## monoclinic SnAsN (P2₁/c, No. 14)
r2SCAN+rVV10 results
E_f: 0.03 eV/atom

## hexagonal Y₃CoGa₃Si₂ (P-62m, No. 189)
r2SCAN results
second-order elastic constant C11: 157 GPa
second-order elastic constant C12: 48.2 GPa
second-order elastic constant C13: 57.6 GPa
second-order elastic constant C33: 191 GPa
second-order elastic constant C44: 95.3 GPa

## PbTe0.257S0.743 (Fm-3m), random alloy
HSE06 results
theoretical band-gap bowing: -0.29 eV

## monoclinic Sr₃O₂Cl₂ (C2/m, No. 12)
r2SCAN+rVV10 results
hull distance: 88 meV per atom
atomization energy per atom: 4.96 eV/atom
D_calc: 3.59 g/cc

## ZrSe2 (P21/m)
HSE06 results
theoretical minimum direct energy gap: 1.62 eV
theoretical fundamental gap including spin–orbit effects: 1.27 eV
measured: ZrSe2 (P-3m1): smallest direct gap = 1.61 eV, band gap = 1.18 eV

## CsCeMnTe3 (Cmcm)
HSE06 results
theoretical minimum direct energy gap: 2.47 eV

## monoclinic K₂GaP₂ (P2₁/c, No. 14)
r2SCAN+rVV10 results
hull distance: 0.0 meV per atom
atomization energy per atom: 2.98 eV/atom
D_calc: 2.45 g/cc

## tetragonal Pb₂Mg₂SSe₃ (P4mm, No. 99), under 3 GPa pressure
SevenNet-l3i5 (machine-learned potential) results
atomic volume: 23.8 Å³/atom

## InRhO3 (R-3c), random alloy
r2SCAN results
E_f: -1.31 eV/atom

## Ag2TeO3 (P21/c), (100) surface, ending in Ag2O over TeO, from the bulk band edges
HSE06 results
conduction band minimum below the vacuum level: 2.77 eV

## Fe5ZnAl2 (I4/mmm)
r2SCAN results
imaginary dielectric function ε2 (interband only) at 0.5 eV: 100
imaginary dielectric function ε2 (interband only) at 0.75 eV: 44
imaginary dielectric function ε2 (interband only) at 1 eV: 31
imaginary dielectric function ε2 (interband only) at 1.25 eV: 24
imaginary dielectric function ε2 (interband only) at 1.5 eV: 18
imaginary dielectric function ε2 (interband only) at 2 eV: 14

## GeI₂ bilayer
r2SCAN+rVV10 results
separation energy per unit area: 0.207 J/m2
ks: 9.0 GPa/nm
z_min(upper-layer nuclei) − z_max(lower-layer nuclei): 3.418 Å

## rhombohedral BaGeF₆ (barium fluorogermanate) (R-3, No. 148)
r2SCAN shifted to the HSE06 gap results
long-wavelength refractive index: 1.49
electronic dielectric constant: 2.22
RI at 589 nm: 1.50
Δn(λ → ∞): 0.018
birefringence at a wavelength of 589 nm: 0.018
Abbe no.: 110

## rutile tin(IV) oxide (P4₂/mnm, No. 136), Sn vacancy (V_Sn)
HSE06 results
remark: v_Sn can rearrange into a lower defect
metastable charge-state transition level (2−/3−) referenced to the VBM: 2.21 eV
metastable charge-state transition level (2−/3−) under the CBM: 0.63 eV

## hexagonal ordered W₀.₂Mo₀.₈N (P-6m2, No. 187), P-on-N substitution (P_N) (site 3 of 3), 1 out of 20
PBEsol results
ΔE_sub: 1.35 eV

## tetragonal HfZrAuIn (P4mm, No. 99)
r2SCAN results
g(EF): 0.67 per eV per atom